Computed values

1. Cs2BaMnBr6 [#225]: r2SCAN+U+rVV10 energy above the convex hull 68 meV per atom, density 4.07 g cm⁻³
2. CdZn7Se8 [#216], Se self-interstitial: hybrid DFT (HSE06) (+/0) defect level above the top of the valence band 0.37 eV, (+/0) defect level below the bottom of the conduction band 1.85 eV
3. ZnFeGaO4 [#74]: hybrid DFT (HSE06) largest absolute integrated magnetization in any Fe atomic sphere 4.06 Bohr magnetons, largest absolute integrated magnetization in any O atomic sphere 0.19 Bohr magnetons
4. La2CuAg3Al4 [#115]: DFT (r2SCAN) elastic constant C11 140 GPa, elastic constant C12 42.9 GPa, elastic constant C13 70.3 GPa, elastic constant C33 110 GPa, elastic constant C44 36.6 GPa, elastic constant C66 27.9 GPa
5. ErNi4In [#216]: DFT (r2SCAN) bulk elastic modulus 153 GPa
6. Co2Ni3Ir [#65]: DFT (r2SCAN) principal component of the electric field gradient at the cobalt site -2.81 ×10²¹ V/m², asymmetry parameter of the electric field gradient at Co 0.47, magnitude of e²qQ/h at the Co site 28.6 MHz, Co NQR frequency ν_NQR (highest line) 5.98 MHz
7. orthorhombic perovskite strontium zirconate [#62]: DFT (r2SCAN) VB1–VB2 splitting 0.00 eV
8. Li4RhSiO6 [#5]: DFT (r2SCAN) saturation magnetic polarisation J_s 0.12 T
9. Hf4AuInC2 [#187]: DFT (r2SCAN) formation energy per atom -0.79 eV per atom
10. CrRh3As4 [Pm]: DFT (r2SCAN) worst-axis ρ_0λ 105 ×10⁻¹⁶ Ω m²
11. Ca2TiIr3 [P63/mmc], 193Ir Mössbauer spectrum: DFT (r2SCAN) Ir isomer shift δ (vs. Ir metal) 1.48 mm/s
12. K3CrNp3S8 [#166]: r2SCAN+rVV10 saturation magnetic polarisation J_s 0.41 T, spin polarisation P(E_F) 100 %
13. TlNiAtO6 [#149]: hybrid DFT (HSE06) computed band gap 0.00 eV
14. LiAg2SbS4 [#82], -1% strain applied along the [110] axis: DFT (PBEsol) volume per atom 22.5 Å3/atom
15. Pb3SI3Br [#11]: r2SCAN+rVV10 Pb 6s orbital occupancy per atom 2.0, VBM-referenced center of mass of the occupied Pb 6s partial DOS -6.96 eV, Pb 6p orbital occupancy per atom 1.5, S 3p orbital occupancy per atom 4.6, VBM-referenced center of mass of the occupied S 3p partial DOS -1.76 eV, I 5p orbital occupancy per atom 5.3
16. NaCuZn2F7 [#15]: r2SCAN+U+rVV10 volume per atom 11.8 Å3/atom
17. Mg3TeO6 [R3], Li on Mg's site, site 3a at 0 0 0.49: r2SCAN with HSE06 band edges (remark: further charges may be stable) ZPL energy for electron capture by the 0 charge state 3.23 eV, structural relaxation energy after a defect of charge 0 captures an electron 1.28 eV, mean phonon energy of the q → q − 1 electron-capture transition with q = 0 63 meV, Huang–Rhys factor S (lower bound, electron capture, q = 0) 20.3, classical electron capture barrier ΔE_b (initial charge 0) 0.74 eV, emission maximum assuming radiative electron capture by a center of charge 0 1.95 eV
18. La6Co2Pd [P-31m]: HSE12s electronic density of states near the Fermi level (within about 0.2 eV) 0.810 states/eV per atom
19. MgV2Co3Sb3 [#9]: DFT (r2SCAN) bulk/shear modulus ratio 1.84, speed of longitudinal sound waves 5.74 km/s, transverse elastic wave velocity v_t 3.22 km/s, average sound velocity 3.59 km/s, Debye temperature 420 K, κ_min 1.1 W/m·K
20. film of Ni (111) on rock salt-structured SrO (001): r2SCAN+rVV10 with HSE06 band edges electron Schottky barrier 2.67 eV
21. U6Co [I4/mcm]: DFT (r2SCAN) net spin moment with SOC 1.61 μB per formula unit
22. Cs3AgHg2Cl8 [#164]: r2SCAN+rVV10 shifted to the HSE06 gap refractive index at 589 nm (E ⊥ c) 1.89, refractive index n_c at 589 nm 1.95
23. La3CuAu [#63]: DFT (r2SCAN) principal component of the electric field gradient at the copper site -1.39 ×10²¹ V/m², asymmetry parameter of the electric field gradient at Cu 0.13, magnitude of e²qQ/h at the Cu site 7.41 MHz, Cu NQR frequency ν_NQR (highest line) 3.72 MHz
24. Cu2MgSnTe4 [#121], Cu vacancy: r2SCAN+rVV10 with HSE06 band edges (0/-) defect level above the top of the valence band 0.06 eV, (0/-) defect level below the bottom of the conduction band 0.88 eV
25. V2C (010) grown on MgAl2Se4 (0001): r2SCAN+rVV10 shortest interfacial contact distance 1.95 angstrom, interface dipole barrier 0.58 eV
26. Y3Ru2Si4 [C2/m]: DFT (r2SCAN) 400–700 nm absorption cross section per volume of a sphere in water in the small-particle limit 15 μm²/μm³, 700–1350 nm absorption cross section per volume of a sphere in water in the small-particle limit 6.6 μm²/μm³
27. Cr3Ir5 [#139]: r2SCAN + spin-orbit coupling anisotropy constant K -17.2 MJ/m³, magneto-crystalline anisotropy energy E_MCA -3.9 meV per magnetic atom
28. Ba3ThSe7 [#44]: r2SCAN and r2SCAN+rVV10 total (electronic + ionic) dielectric constant 12.0
29. C2H9CoNO7P2 [#2]: r2SCAN+U+rVV10 volume per atom 8.7 Å3/atom; vs lab value: volume 8.97 Å³/atom (293 K, diffraction)
30. C5H5ClIN [#11], -0.75% strain applied along the [001] axis: rVV10 (remark: doubtful) electron effective mass m* 2.19 m_e
31. Ca3Zn9Ge2 [Immm]: DFT (r2SCAN) unscreened Drude plasma frequency ħω_p 4.63 eV, lowest bare plasma energy over all polarisations 3.92 eV, position of the lowest plasmon resonance 13.01 eV, Q_LSP (−ε′/ε″) at 633 nm 0.48, solar absorptance of an opaque sample 31 %, T_lum (film thickness 10 nm) 21 %
32. InSbS3 (001)/CdZnTe2 (100) [zincblende (110)]: r2SCAN+rVV10 with HSE06 band edges valence band offset ΔE_v (positive if lower in CdZnTe2) -1.27 eV, conduction band offset ΔE_c (positive if lower in CdZnTe2) -0.64 eV